formula; symmetry; system; observed; theory; remark; incompressibility [GPa]
GdWB₄; P6/mmm; -; -; r²SCAN; -; 237
Ba₃CdF₈; Pm-3m; -; -; PET-OMAD-S (machine-learned potential); -; 71
HgIBr; P21; -; -; r2SCAN+rVV10; -; 12
alpha-MgH₂; -; under uniaxial strain of -0.5% in the [110] direction; unstrained MgH2 (TiO2 type, P42/mnm): bulk modulus 45 GPa; GGA-PBEsol; -; 52
GaSb-I; -; -; bulk modulus 57 GPa; GGA-PBEsol; -; 51
MgRu₄Si₃; P4/mmm; -; -; r²SCAN; -; 243
Mg2SnSiO6; R3; -; -; r²SCAN; -; 176
ReNBr₃; P-1; -; -; r2SCAN+rVV10; -; 18
D022 TiAl₃; I4/mmm; -; bulk modulus 105.6 GPa (tI8, polycrystal, average of single-crystal constants); GGA-PBEsol; -; 112
Yb₂InGe₂; P4/mbm; -; -; r²SCAN; -; 62
Al2PAs; P3m1; +2.4% biaxial strain in the (0001) plane; -; GGA-PBEsol; -; 68
2H-SnS₂; P-3m1; ε_biax = -0.5% in the (0001) plane; unstrained SnS2 (P-3m1): bulk modulus 27.9 GPa; PBE+D3(BJ); -; 37
ZrRuGe; P4/nmm; -; -; r²SCAN; -; 136
SrCaRh₄B₄; F222; -; -; r²SCAN; -; 157
Cu₂InAlO₄; R-3m; -; -; PET-OMat-S+D3(BJ) (machine-learned potential); -; 145
TiCu₂Al; P4mm; -; -; GGA-PBEsol; -; 139
HfSiC₂; R3m; -; -; PET-OMat-S (machine-learned potential); doubtful: the cell is unstable against strain in DFT; 159
KTa(PO4)2; R-3; -; -; r²SCAN; -; 18
In₃GaP₄; P-4m2; -; -; PET-OMAD-S (machine-learned potential); -; 69
Ca₂MnTiO₆; P2₁/c; -; -; r2SCAN+U; -; 194
TlCrS₂; R3m; -; -; r²SCAN; -; 64
LuCuGe; P6₃/mmc; spin-unpolarized; -; r²SCAN; -; 101
AlB2-type NbB₂; P6/mmm; -; -; GGA-PBEsol; -; 303
HfNbGe₂; P4/mmm; -; -; GGA-PBEsol; -; 138